Computed values

When a Cl-on-O substitution (Cl_O) in YVO4 (yttrium orthovanadate) (I41/amd, #141) (in the growth that favours it most) is calculated with r²SCAN with HSE06 band edges (remark: further charges may be stable), the formation energy in the +1 charge state with the Fermi level at the valence band maximum is -1.18 eV and the formation energy in the 0 charge state with the Fermi level at the valence band maximum is 2.06 eV.

When La3PtTe2 (I4/mmm) is calculated with r2SCAN meta-GGA, the D(E) averaged from about 0.2 eV below to about 0.2 eV above E_F is 0.873 states/eV per atom.

When Hg2CuSrF8 (P-1, #2) is calculated with r²SCAN+U, the net spin moment is 0.08 μ_B/atom.

We ran r2SCAN meta-GGA on Zn2Pt4Pd (R-3m, #166) and found that its Pd 4d partial density of states at the Fermi level per eV per Pd atom is 1.03, its Pt 5d partial density of states at the Fermi level per eV per Pt atom is 0.60 and its Zn 3d partial density of states at the Fermi level per eV per Zn atom is 0.007.

We ran r2SCAN meta-GGA on the (20-1) surface of CaGe4O9 (C2) (ending in O over Ge, from the bulk band edges) and found that its valence band maximum below the vacuum level is 8.29 eV.

When C21H15NO8 (P1, #1) is calculated with r²SCAN+rVV10, the occupation n_2p per C atom is 2.6, the occupied C 2p band centre relative to the VBM is -4.81 eV, the occupation n_1s per H atom is 0.6, the occupied H 1s band centre relative to the VBM is -6.13 eV, the occupation n_2p per O atom is 4.7 and the occupied O 2p band centre relative to the VBM is -3.53 eV.

We ran r2SCAN meta-GGA on Zn3Mn4GeN8 (R3m) (remark: the magnetic order is undecided) and found that its net spin moment is 0.13 μ_B/atom.

We ran r2SCAN meta-GGA on PtBaSi3 (I4mm, #107) (remark: metallic, and in good metals electrons carry most of the heat) and found that its electronic thermal conductivity κ_e at 300 K estimated using the Wiedemann-Franz law is 28 W/m-K, its ratio of bulk modulus to shear modulus is 1.65, its longitudinal sound velocity is 4.98 km s⁻¹, its speed of sound (transverse waves) is 2.88 km s⁻¹, its average speed of sound is 3.20 km s⁻¹, its T_Debye is 352 K and its κ_min is 0.82 W/m-K. Measurements on it find a Debye temperature of 370 K (polycrystal, calorimetric, low-temperature heat capacity).

When the (001) BaGe2P2 surface (P42mc, #105) (outermost layer half a layer of Ba, subsurface Ba and 2 Ge, from the bulk band edges) is calculated with r2SCAN meta-GGA, the valence band maximum below the vacuum level is 2.40 eV.

We ran r²SCAN+rVV10 and r²SCAN on AgIn5Te4Se4 (P-42m) and found that its strongest IR peak position is 191 1/cm, its highest infrared intensity among the vibrational modes is 551 km/mol, its sum of IR intensities is 2209 km/mol and its highest infrared-active longitudinal optical mode frequency is 214 1/cm.

We ran r2SCAN meta-GGA on GaIn4Sr5 (P4/mmm, #123) and found that its Drude plasma energy ħΩ_p is 5.35 eV, its r.m.s. Fermi speed is 8.49 ×10⁵ m/s, its ρ_0 × λ is 15.0 ×10⁻¹⁶ Ω m², its min. plasma freq. is 5.21 eV, its largest principal plasma frequency is 5.42 eV and its ρ_0λ along the best axis is 14.2 ×10⁻¹⁶ Ω m².

When the (100) Mg3SbN surface (Pm-3m, #221) is calculated with r²SCAN+rVV10, the surface energy is 1.20 J m-2.

When a Cu-on-Zn substitution (Cu_Zn) in ZnO (zinc oxide) (in the growth that favours it most) is calculated with r²SCAN with HSE06 band edges, the formation energy in the 0 charge state with the Fermi level at the valence band maximum is 0.87 eV and the formation energy in the -1 charge state with the Fermi level at the valence band maximum is 3.40 eV.

We ran r²SCAN with HSE06 band edges on an O-site vacancy (V_O) in NASICON-type silver zirconium phosphate (site 36f at 0.02 0.2 0.2, in the growth that favours it most) (remark: further charges may be stable) and found that its formation energy in the +2 charge state with the Fermi level at the valence band maximum is -1.53 eV, its formation energy in the +1 charge state with the Fermi level at the valence band maximum is 1.65 eV, its formation energy in the 0 charge state with the Fermi level at the valence band maximum is 3.20 eV and its formation energy in the -1 charge state with the Fermi level at the valence band maximum is 7.81 eV.

When ThLi3KO4 (P21/m, #11) is calculated with r2SCAN meta-GGA, the ΔE_f is -2.53 eV per atom.

When MgMoF6 (R-3) is calculated with r²SCAN+U, the distance to the convex hull is 0.0 meV atom⁻¹ and the mass per unit volume is 3.67 g cm⁻³.

When SnZrSeS3 (Pmn21, #31) is calculated with r²SCAN+rVV10 shifted to the HSE06 gap, the calculated absorption onset energy minus bandgap is 0.72 eV, the E_onset (direct absorption, α = 10/μm) is 2.08 eV, the absorption coefficient at 589 nm from direct transitions is 10 per μm and the η_max of an ideal 0.5 μm thick solar cell (direct transitions only) is 13.5 %.

We ran r²SCAN+rVV10 on the (001) C2H3KS3 surface (P21/c, #14) (outermost layer S, subsurface H, from the bulk band edges) and found that its valence band maximum below the vacuum level is 5.52 eV.

We ran r²SCAN + spin-orbit coupling on positive charge carriers (holes) in monoclinic lithium carbonate (remark: The holes are so heavy that they may hop rather than move in bands, which the calculation assumes) and found that its thermoelectric power at 600 K and a carrier density of 1e+18 cm⁻³ is 863 μV K⁻¹, its thermoelectric power at 600 K and a carrier density of 1e+19 cm⁻³ is 664 μV K⁻¹, its thermoelectric power at 600 K and a carrier density of 1e+20 cm⁻³ is 466 μV K⁻¹ and its thermoelectric power at 600 K and a carrier density of 1e+21 cm⁻³ is 266 μV K⁻¹.

We ran r2SCAN meta-GGA on Au2ThP2 (P-3m1, #164) and found that its ΔE_f is -0.75 eV per atom.

We ran r2SCAN meta-GGA on PdV2N (P63/mmc, #194) and found that its volume per atom is 11.5 Å^3/atom.

We ran HSE06 hybrid DFT on Sn3Se2S2 (C2/m) and found that its calculated band gap is 0.95 eV.

When SbN9 (R-3) (at 8 GPa) is calculated with G0W0+BSE, the refractive index at 589 nm including excitonic effects is 2.360.

We ran SevenNet-l3i5 (machine-learned potential) on Lu2InSn3O6 (C2/m) (-2% biaxial strain in the (010) plane) and found that its volume per atom is 15.7 Å^3/atom.

We ran DFT (PBEsol) on PtN2 (platinum pernitride) (Pa-3, #205) (+1.6% biaxial strain in the (001) plane) and found that its ΔE vs. the undeformed cell is 11.85 meV atom⁻¹ and its direction-averaged in-plane stress σ_ip (positive for tension) is 12.33 GPa.

When MoTm2O6 (C2/c, #15) is calculated with r²SCAN shifted to the HSE06 gap, the static index of refraction (electronic only) is 2.14, the high-frequency dielectric constant is 4.59, the index of refraction at 589 nm is 2.21, the long-wavelength birefringence is 0.109, the refractive-index anisotropy at 589 nm is 0.124 and the V-number is 24.

We ran r²SCAN+D4 on the (001) I-copper tungsten sulfide surface (I-42m, #121) and found that its surface energy is 0.15 J m-2.

We ran r2SCAN meta-GGA on ZnLa3Ge3 (Imm2, #44) and found that its 44 component of the elastic stiffness tensor in Voigt notation is 40.0 GPa, its 55 component of the elastic stiffness tensor in Voigt notation is 36.9 GPa and its 66 component of the elastic stiffness tensor in Voigt notation is 64.8 GPa.

When 2H-copper gallium oxide (P63/mmc, #194) is calculated with WC, the calculated band gap is 0.93 eV. Measurements on CuGaO2 (Pna21) find a band gap of 1.47 eV (powder, diffuse reflectance absorption edge).

When BiZnCa2As (P21/m, #11) is calculated with r²SCAN+rVV10, the 11 component of the elastic stiffness tensor in Voigt notation is 52.4 GPa, the 12 component of the elastic stiffness tensor in Voigt notation is 24.3 GPa, the 13 component of the elastic stiffness tensor in Voigt notation is 19.3 GPa, the 22 component of the elastic stiffness tensor in Voigt notation is 104 GPa, the 23 component of the elastic stiffness tensor in Voigt notation is 21.5 GPa and the 33 component of the elastic stiffness tensor in Voigt notation is 53.9 GPa.

We ran r2SCAN meta-GGA on KCsH2O2 (P1, #1) (remark: doubtful: the cell and its end members may not have kept one structure) and found that its energy relative to the composition-weighted average of CsHO and KHO in their Cmc21 forms is 27.47 meV atom⁻¹.

We ran r²SCAN+rVV10 on Np2TlRb3S6 (C2/m, #12) and found that its VB1–VB2 splitting in the spin channel of the VBM is 0.18 eV.